compound & symmetry & case & theory & volume [Å³ per atom] & lab value \\
\hline
HgZn5S5Se & P3m1 & -1.6% uniaxial strain along [0001] & r2SCAN & 20.9 & - \\
Nb1 Ni6 Te2 & I4mm, #107 & - & r2SCAN & 14.8 & - \\
C16H13ClO2 & P2_1, #4 & - & r2SCAN+rVV10 & 9.7 & - \\
ZrRhGa & P-62m & - & r2SCAN & 16.9 & - \\
Al10Si2O19 & Pm & - & r2SCAN & 11.2 & - \\
Sc3PdNi2 & P4/mmm & - & MACE-MPA-0 (machine-learned potential) & 16.7 & - \\
CrSi2 & I4/mmm & - & optB88-vdW & 12.1 & CrSi2 (P6422): volume = 12.02 Å³/atom (diffraction) \\
Cu8Ge & I4/mmm & at 10 GPa & PET-MAD-S 1.6 (machine-learned potential) & 11.1 & - \\
Mo5 Nb6 Ru1 & Immm, #71 & - & PBEsol & 16.1 & - \\
Ca1 O3 Zn2 & Immm, #71 & - & rigid-ion Morse (force field) & 11.1 & - \\
Ac1 Br6 K3 & P2_1/c, #14 & - & r2SCAN+rVV10 & 37.4 & - \\
As2 Mn1 Sr2 & Cmc2_1, #36 & - & r2SCAN+rVV10 & 27.5 & - \\
LiAg3O2 & Pn-3m & - & MACE-MPA-0 (machine-learned potential) & 15.0 & LiAg3O2 (Ibam): volume = 14.10 Å³/atom (diffraction) \\
NaAgF6 & R-3m & at 1.5 GPa & mBEEF & 12.7 & - \\
B1 Co1 La1 N1 & P4/nmm, #129 & - & BLYP & 13.5 & - \\
Al1 Ta1 Ti1 W1 & Pmmm, #47 & - & HISS & 16.2 & - \\
CuBe2 & Fd-3m & - & r2SCAN & 8.8 & - \\
Mo1 W7 & R-3m, #166 & - & r2SCAN & 15.9 & - \\
GaAlO3 & R3c & - & r2SCAN & 9.1 & - \\
Ca1 Ge1 Ra1 & P4/nmm, #129 & - & r2SCAN & 35.7 & - \\
Bi4 O4 Se3 & Amm2, #38 & - & r2SCAN & 19.8 & - \\
SrPt2ZnGa & I-4m2 & - & r2SCAN & 19.9 & - \\
Bi1 Lu1 O3 & Pnma, #62 & - & r2SCAN & 14.4 & - \\
Hf2 N3 Sc1 & C2/m, #12 & - & r2SCAN & 11.5 & - \\
K1 Li2 Rb1 Se2 & P4mm, #99 & - & GAM & 27.3 & - \\
Fe1 Ge1 Ni2 & Fm-3m, #225 & - & HSE06 & 11.8 & - \\
Ba2YInSe5 & Cmc21 & - & optB86b-vdW & 29.5 & volume = 29.37 Å³/atom (153 K, diffraction) \\
Br5 Cl1 K1 V2 & Cm, #8 & - & SevenNet-0 (machine-learned potential) & 31.8 & - \\
orthorhombic Cu3Ge & - & - & PBEsol & 12.3 & - \\
Cl2 Hg2 O1 & P2_1/c, #14 & - & r2SCAN+D4 & 22.3 & - \\
Cu1 Ga2 Ti3 & P4/mmm, #123 & - & r2SCAN & 15.1 & - \\
Al3 Ga1 P2 Sb2 & Pm, #6 & - & PBEsol & 24.3 & - \\